First-principles data

LaAuBi (P63/mmc) was studied in r2SCAN+rVV10, where its ρλ along the worst axis equals 340 ×10⁻¹⁶ Ω m².
Within r²SCAN, NbW<sub>2</sub>Mo<sub>3</sub> (No. 74) is found to have a density of states at the Fermi level with spin-orbit coupling of 0.43 per eV per atom.
Within r2SCAN+rVV10, GaBi (P21/m) is found to have a theoretical fundamental gap including spin–orbit effects of 0.00 eV.
Within r2SCAN+rVV10, Sr<sub>3</sub>GeS<sub>4</sub> (No. 47) is found to have a mean Sr Bader volume of 18.4 Å^3, a mean Ge Bader volume of 19.8 Å^3 and a mean S Bader volume of 32.4 Å^3.
Within r2SCAN+rVV10, melt-quenched amorphous Hf<sub>21.1</sub>La<sub>10.5</sub>Si<sub>3.5</sub>O<sub>64.9</sub> (remark: a learned potential made the glass) is found to have a c<sub>v</sub> (harmonic, 500 K) of 0.351 J/g·K and a c<sub>v</sub> (harmonic, 600 K) of 0.362 J/g·K.
Pd2AuAl (P4/mmm) was studied in r²SCAN, where its theoretical fundamental gap including spin–orbit effects equals 0.00 eV.
Pm-3m MgAu(100) on Pnna GeAsSe(001) was studied in r2SCAN+rVV10, where its shortest interfacial contact distance equals 2.56 Å and its interface dipole equals -1.13 eV.
Ti<sub>2</sub>NbMo (No. 63) was studied in r²SCAN, where its Ti 3d PDOS at E<sub>F</sub> (states/eV/Ti atom) equals 1.24, its Nb 4d PDOS at E<sub>F</sub> (states/eV/Nb atom) equals 0.90 and its Mo 4d PDOS at E<sub>F</sub> (states/eV/Mo atom) equals 0.53.
SrCu2Sn2 (C2/m) was studied in PBEsol with spin–orbit coupling, where its ħω_p equals 4.9 eV, its rms Fermi velocity √⟨v_F²⟩ equals 0.72 ×10⁶ m/s, its logarithmic average phonon frequency ω<sub>log</sub> equals 11 meV, its ħω̄_2 equals 13 meV, its λ⟨ω²⟩ equals 60 meV² and its phonon energy at 50% of the integrated e-ph coupling strength λ equals 11 meV.
YBiO2I2 (P4mm) was studied in HSE06+D3(BJ), where its theoretical minimum vertical band gap equals 3.189 eV.
Within r2SCAN+U, Li<sub>2</sub>CoSnO<sub>4</sub> (No. 5) is found to have an energy above the hull (EAH) of 13 meV atom⁻¹, a ρ of 5.46 g/cm3 and a DFT+SOC formation energy of -1.894 eV/atom.
bilayer TiS2 was studied in r2SCAN+rVV10 (remark: this method failed a lab check: work of separation), where its work of separation W<sub>sep</sub> equals 0.323 J/m².
ZnGa<sub>2</sub>Te<sub>2</sub>Se<sub>2</sub> (No. 1) was studied in r2SCAN+rVV10, where its electric field gradient V<sub>zz</sub> at Zn equals 0.58 ×10²¹ V/m², its Zn quadrupolar asymmetry parameter η<sub>Q</sub> equals 0.54, its magnitude of the Zn quadrupole coupling constant equals 1.70 MHz and its maximum zinc nuclear quadrupole resonance (NQR) frequency equals 0.485 MHz.
Within r²SCAN, NaLiCO<sub>3</sub> (No. 1) is found to have an average Na Bader charge of 0.89 e, an average Li Bader charge of 0.90 e, an average C Bader charge of 2.36 e and an average O Bader charge of -1.38 e.
Within r2SCAN+rVV10, Na2Ag2PuTe4 (C2/m) is found to have an occupation n_4d per Ag atom of 9.9, an occupied Ag 4d band center relative to the Fermi level of -4.23 eV, an occupation n_6d per Pu atom of 2.5, an occupation n_5f per Pu atom of 5.3, an occupied Pu 5f band center relative to the Fermi level of -1.14 eV and an occupation n_5s per Te atom of 1.7.
SrTi<sub>3</sub>(BO<sub>3</sub>)<sub>4</sub> (No. 5) was studied in r2SCAN+U, where its electric field gradient V<sub>zz</sub> at Sr equals -4.30 ×10²¹ V/m², its Sr quadrupolar asymmetry parameter η<sub>Q</sub> equals 0.93, its magnitude of the Sr quadrupole coupling constant equals 31.7 MHz and its maximum strontium nuclear quadrupole resonance (NQR) frequency equals 4.90 MHz.
Ni<sub>4</sub>Sn (No. 74) was studied in r²SCAN, where its electric field gradient V<sub>zz</sub> at Sn equals 4.71 ×10²¹ V/m² and its Sn quadrupolar asymmetry parameter η<sub>Q</sub> equals 0.91.
Within PET-MAD-S 1.6 (machine-learned potential), Au<sub>2</sub>ZnSnS<sub>3</sub>Se (No. 1) (remark: without LO-TO splitting) is found to have a top zone-centre optical mode of 331 1/cm.
V(PO<sub>4</sub>)F (No. 2) was studied in r2SCAN+U, where its mean atomic volume equals 11.0 Å^3/atom.
P-type carriers in RbLaW<sub>2</sub>O<sub>8</sub> (No. 12) was studied in HSE06 with spin–orbit coupling (remark: The holes are so heavy that they may hop rather than move in bands, which the calculation assumes), where its 300 K Seebeck coefficient when doped to 1e+18 carriers per cubic centimeter equals 698 μV/K, its 300 K Seebeck coefficient when doped to 1e+19 carriers per cubic centimeter equals 500 μV/K, its 300 K Seebeck coefficient when doped to 1e+20 carriers per cubic centimeter equals 302 μV/K and its 300 K Seebeck coefficient when doped to 1e+21 carriers per cubic centimeter equals 105 μV/K.
Within r²SCAN, ZrSn(BO<sub>3</sub>)<sub>2</sub> (No. 148) is found to have a mean atomic volume of 12.2 Å^3/atom.
Ce incorporated on the Cd sublattice in ordered Cd<sub>0.2</sub>Zn<sub>0.8</sub>Te<sub>0.8</sub>S<sub>0.2</sub> (No. 44) was studied in r2SCAN+rVV10 with HSE06 band edges (remark: further charges may be stable), where its ZPL position for hole capture by a center of charge 0 equals 1.79 eV, its lattice relaxation energy for hole capture by the 0 charge state equals 0.12 eV, its vertical emission energy for radiative hole capture by the 0 state equals 1.67 eV and its emission linewidth at 300 K for hole capture by the 0 charge state equals 0.19 eV.
Zr6AgAuZn4 (I4/mmm) was studied in GGA-PBEsol, where its ρ equals 8.465 g/cm3, its lattice constant a equals 4.343 Å, its c lattice constant equals 23.16 Å, its mean separation ⟨d⟩ between silver and its 14 closest neighbors equals 3.138 Å and its mean separation ⟨d⟩ between gold and its 14 closest neighbors equals 3.138 Å.
Within PET-MAD-S 1.6 (machine-learned potential), AuAlS<sub>2</sub> (No. 160) is found to have a wavenumber of the lowest-lying optical phonon at the Brillouin zone centre (negative if imaginary) of -66.38 1/cm.
Within r2SCAN with HSE06's shift, amorphous Si95Zr5 oxynitride with 65% N (remark: a learned potential made the glass) is found to have a theoretical optical gap E<sub>opt</sub> from Tauc extrapolation of 4.13 eV and a n(633 nm) of 1.898.
Holes in AgGeBO4 (I-4) was studied in r2SCAN with spin–orbit coupling, where its 300 K Seebeck coefficient when doped to 1e+18 carriers per cubic centimeter equals 768 μV/K, its 300 K Seebeck coefficient when doped to 1e+19 carriers per cubic centimeter equals 570 μV/K, its 300 K Seebeck coefficient when doped to 1e+20 carriers per cubic centimeter equals 373 μV/K and its 300 K Seebeck coefficient when doped to 1e+21 carriers per cubic centimeter equals 188 μV/K.
Cs<sub>2</sub>Hf<sub>3</sub>O<sub>6</sub>(O<sub>2</sub>) (No. 11) was studied in r2SCAN0, where its theoretical E<sub>g</sub> (direct) equals 4.58 eV, its ρ equals 6.50 g/cm3 and its signed distance to the hull of all other phases (positive above) equals 61 meV atom⁻¹.
As measured, RbBr (Fm-3m) has a zone-centre LO phonon of 3.804 THz and a Debye temperature of 131 K (calorimetric, limit T to 0 K). rock-salt RbBr (Fm-3m) was studied in r2SCAN+rVV10, where its frequency of the highest phonon mode equals 130 1/cm, its frequency of the uppermost LO branch as q → 0 equals 130 1/cm, its average phonon frequency equals 74 1/cm, its Debye temperature Θ<sub>D</sub> based on the mean phonon frequency ⟨ω⟩ equals 142 K, its largest gap in the phonon spectrum equals 0 1/cm and its ZPE equals 13.7 meV atom⁻¹.
Within r2SCAN+D3(BJ), I6 Ir1 Li2 (P-31m) is found to have a C<sub>11</sub> of 34.29 GPa, a C<sub>12</sub> of 15.81 GPa, a C<sub>13</sub> of 7.35 GPa, a C<sub>33</sub> of 25.56 GPa and a C<sub>44</sub> of 0.82 GPa.
Within r²SCAN, MgHfIrPt (No. 216) is found to have a nearest-neighbour bond length d(Hf–Ir) of 2.78 Å, a nearest-neighbour bond length d(Mg–Ir) of 2.78 Å and a nearest-neighbour bond length d(Mg–Pt) of 2.78 Å.
In the lab, SrGaSiH (P3m1) shows a volume of 19.00 Å³/atom (diffraction). Within r²SCAN, SrGaSiH (No. 156) is found to have a mean atomic volume of 18.7 Å^3/atom.
Within r2SCAN+rVV10, C<sub>3</sub>H<sub>10</sub>I<sub>3</sub>NO<sub>3</sub>Pb (No. 5) is found to have a nearest-neighbour bond length d(H–O) of 0.97 Å, a nearest-neighbour bond length d(N–H) of 1.03 Å, a nearest-neighbour bond length d(H–C) of 1.09 Å, a nearest-neighbour bond length d(C–O) of 1.22 Å, a nearest-neighbour bond length d(H–I) of 2.58 Å and a nearest-neighbour bond length d(Pb–I) of 3.21 Å.